GeP (space group P42/m) by G0W0 from r2SCAN → least direct gap by G0W0 from r2SCAN 1.50 eV, excess of the least direct gap over the band gap by G0W0 from r2SCAN 0.72 eV [expt.: GeP (C2/m): band gap = 0.9 eV]
CuS7SnTb3 (space group P63) by r2SCAN shifted to the HSE06 gap (remark: 4f levels left out) → theoretical onset above band gap 0.22 eV, onset of direct absorption at 10 per μm 3.20 eV, direct absorption at 589 nm 0.00 per μm, efficiency of an ideal solar cell 0.5 μm thick by direct absorption 7.2 %
Ba2Ga3In4Sn (space group P-4m2) by r2SCAN → permittivity at 633 nm (ε1) -2.3, permittivity at 633 nm (ε2) 26
Cu3PtY4 (space group Pmm2) by r2SCAN → colour CIELAB (L*) 78, colour CIELAB (a*) 3, colour CIELAB (b*) 11, colour CIELAB (C*) 12
As2CoFeZr4 (space group Pm) by r2SCAN → magnetic moment 0.00 μB/atom
HfZr8 (space group P6/mmm) by r2SCAN → formation energy -0.01 eV/atom
C5H7N11O6 (space group P-1) by HSE06 → theoretical band gap 2.94 eV
platinum(110) [Fm-3m]/InGaP2(100) [P-4m2] [zincblende (110)] by r2SCAN+rVV10 (remark: this method failed a lab check: work of separation) → work of separation 3.49 J/m²
InAl3As4 (space group P-43m), V on In's site by HSE06 → zero phonon line (hole capture at charge -1) 1.56 eV, relaxation energy (hole capture at charge -1) 0.18 eV, mean phonon energy (hole capture at charge -1) 31 meV, lower bound on the Huang Rhys factor (hole capture at charge -1) 5.7, classical barrier to nonradiative capture (hole capture at charge -1) 2.63 eV, emission peak if radiative (hole capture at charge -1) 1.38 eV
As5Ga6P (space group R3) by HSE06 → volume 22.4 Å³/atom
Hg2InCl (space group Cmcm) by r2SCAN+rVV10 → mean Bader basin volume (Hg) 26.9 Å³, mean Bader basin volume (In) 24.5 Å³, mean Bader basin volume (Cl) 28.5 Å³
F6RaRb (space group Pm-3), -2% uniaxial deformation along [001] by PBEsol → density of states within about 0.2 eV of the Fermi level 1.355 states/eV per atom, energy relative to the unstrained cell 0.603 meV/atom, uniaxial stress, positive in tension -0.613 GPa
BiInOSc4 (space group Cmcm) by r2SCAN → mean Bader basin volume (Sc) 12.8 Å³, mean Bader basin volume (In) 39.9 Å³, mean Bader basin volume (Bi) 40.8 Å³, mean Bader basin volume (O) 12.5 Å³
HgZn2Se3 (space group Cc), Al on Zn's site, site 4a at 0.0 0.42 0.0 by DD-RSH-CAM → transition level above valence band (+1/0) 1.88 eV, transition level below conduction band (+1/0) 0.00 eV
CdCu2GeS3Te (space group Cm), fluorine substitutional on tellurium, at the chemical potential limit most favorable to the defect by r2SCAN with HSE06 band edges → formation energy with Fermi level in mid gap 1.04 eV
K3Pm2SmTe6 (space group C2/m) by r2SCAN+rVV10 shifted to the HSE06 gap → refractive index at long wavelengths 2.51, electronic permittivity 6.31, refractive index at 589 nm 2.85, birefringence at long wavelengths 0.185, birefringence at 589 nm 0.347, onset of direct absorption at 1 per μm 2.69 eV